Simulation summary

With r2SCAN+D3(BJ)-ATM, we obtain for the Au1 Mg1 Y2(1 1 0) surface (space group P4/mmm, no. 123) (12.9-Å-thick slab) a surface energy of 1.21 J/m². With DFT-PBEsol, we obtain for Co6PtNi (space group C2/m) (+2.4% uniaxial strain along [100]) a magnetic moment of 1.39 μB per atom. With DFT-HSE06, we obtain for Ag1 Bi1 F4 (space group I4_1md, no. 109) a theoretical smallest direct gap of 4.850 eV. Calculations on Cr1 O5 Ti2 (space group P-1, no. 2) with r2SCAN+U yield a volume of 10.6 Å³ per atom. In experiments on Cr1 O5 Ti2 (C2/c), the volume is 10.37 Å³/atom (diffraction). Calculations on K1 O4 Se1 (space group P-1, no. 2) with MACE-MPA-0+D3(BJ) (machine-learned potential) (remark: without LO-TO splitting) yield a highest zone-center phonon of 853 cm⁻¹. Calculations on MgCo2IrC (space group P4/mmm) with DFT-r2SCAN yield a states at Fermi level with spin-orbit coupling of 0.29 per eV per atom and a cohesive energy with spin-orbit coupling of 5.04 eV/atom. Calculations on B2 Eu1 Ge1 O6 (space group R-3, no. 148) with DFT-r2SCAN yield an electrons per atom (filled shells, Eu 5d) of 0.7, a band centre from the valence band top (filled shells, Eu 5d) of -7.17 eV, an electrons per atom (filled shells, Eu 4f) of 7.0, a band centre from the valence band top (filled shells, Eu 4f) of -0.08 eV, an electrons per atom (filled shells, Ge 4s) of 0.6 and a band centre from the valence band top (filled shells, Ge 4s) of -13.01 eV. Calculations on As on Te's site in Ba2Ge2Te5 (space group Pna21) (site 4a at 0.06 0.68 0.95, in the growth that favours it most) with r2SCAN+rVV10 with HSE06 band edges yield a formation energy with Fermi level at valence band top (charge +1) of 1.20 eV, a formation energy with Fermi level at valence band top (charge 0) of 0.85 eV and a formation energy with Fermi level at valence band top (charge -1) of 1.26 eV. With r2SCAN+SOC, we obtain for Ge4 W3 (space group I4/mmm, no. 139) a formation energy of 0.14 eV per atom. With r2SCAN+rVV10, we obtain for As2 Ba1 Sb2 Sr1 (space group Pm, no. 6) a states at the Fermi level per eV per atom of its element (Ba 5d) of 0.20, a states at the Fermi level per eV per atom of its element (Sr 4d) of 0.17, a states at the Fermi level per eV per atom of its element (Sb 5s) of 0.027, a states at the Fermi level per eV per atom of its element (Sb 5p) of 0.32, a states at the Fermi level per eV per atom of its element (As 4s) of 0.024 and a states at the Fermi level per eV per atom of its element (As 4p) of 0.27. With phonons at Γ and the response to a field (r2SCAN+rVV10), we obtain for As1 Ge1 P1 (space group Pbam, no. 55) (temperature: 900, bands: hse06, carriers: holes, doping: 19) a static permittivity, as AMSET was given it of 12.3 and a polar phonon's effective energy of 34 meV. With r2SCAN shifted to the HSE06 gap, we obtain for Fr1 O6 Te2 (space group R-3m, no. 166) a theoretical onset above band gap of 0.02 eV, an onset of direct absorption at 10 per μm of 1.88 eV, a direct absorption at 589 nm of 14 per μm and an efficiency of an ideal solar cell 0.5 μm thick by direct absorption of 31.3 %. With r2SCAN with HSE06 band edges, we obtain for RuB2 on a 3C-SiC(100) substrate (remark: this method failed its lab check) an electron barrier of 0.57 eV and a hole barrier of 1.65 eV. Calculations on ScBO3(10-14) on a TiO2(100) (P4_2/mnm) substrate with r2SCAN+rVV10 yield a work of separation of 0.98 J/m², a shortest distance across of 1.98 Å and an interface dipole of -0.04 eV. Calculations on B1 chromium mononitride with r2SCAN+D4 yield an isotropic shear modulus of 197 GPa, an isotropic Young's modulus of 477 GPa, an isotropic Poisson's ratio of 0.208, an elastic constant C11 of 625 GPa, an elastic constant C12 of 96.4 GPa and an elastic constant C13 of 96.4 GPa. As measured, it has a Young's modulus of 400 GPa (B1-NaCl). As measured, CrN (Fm-3m) has a Poisson's ratio of 0.22 (film) and a C11 of 540 GPa (film, X-ray diffraction strain analysis of a polycrystalline coating). Calculations on a complex of Al replacing Hf and Y replacing Hf in HZO (space group Pc, no. 7) (alloy in an ordered configuration) with DFT-HSE06 (remark: the host may rearrange around Al_Hf–Y_Hf(0); shallow levels aren't counted) yield a highest stable charge of 0 e. With r2SCAN+U shifted to the HSE06 gap, we obtain for CuFeV2O7 (space group C2) a refractive index at long wavelengths of 2.72, an electronic permittivity of 7.40, a refractive index at 589 nm of 2.83, a birefringence at long wavelengths of 0.619, a birefringence at 589 nm of 0.848 and an onset of direct absorption at 1 per μm of 1.39 eV. Calculations on niobium metal ([001] axis strained uniaxially by -1%) with BEEF-vdW yield a volume of 18.2 Å³ per atom. In the lab, unstrained Nb (Im-3m) shows a volume of 17.98 Å³/atom (diffraction). Calculations on Ag6 Al4 Y1 (space group P-6m2, no. 187) with DFT-r2SCAN yield a nearest neighbours (Ag–Al) of 2.56 Å and a nearest neighbours (Y–Al) of 3.31 Å. Calculations on BiMn2Cl8 (space group P-1) with DFT-HSE06 yield a sizes of the largest moments within atomic spheres (Mn) of 4.14 μB. Calculations on Al1 In3 La2 Zn4 (space group P-4m2, no. 115) with DFT-r2SCAN yield a permittivity at 633 nm (ε1) of -1.9 and a permittivity at 633 nm (ε2) of 25. Calculations on PuGe3 (space group Pm-3m) with DFT-r2SCAN yield a density of 9.94 g/cm³. When it is measured, the density is 10.07 g/cm³ (AuCu3 type, X-ray). Calculations on Co2RhSb3 (space group P63/mmc) with r2SCAN+rVV10 yield a formation energy of -0.20 eV per atom. Calculations on MgTiIrAl (space group F-43m) with r2SCAN + SOC yield a valence spin splitting of 0.00 meV, a valence spin splitting coefficient α of 0.07 eV Å and a conduction spin splitting of 0.00 meV.